Calculated properties

## TlGeI2Cl in Pm
DFT-HSE06 results
calculated E_gap: 2.47 eV

## Sn3S2Cl2 in R-3m
DFT-HSE06 results
calculated E_gap: 0.86 eV

## O1-NiO2
r²SCAN+rVV10 results
calculated E_gap: 1.26 eV

## Pt in Fm-3m, at 10 GPa
DFT-r2SCAN results
calculated E_gap: 0.00 eV
experiment: Pt (Fm-3m) at ambient pressure: band gap = 0 eV (a metal, no gap)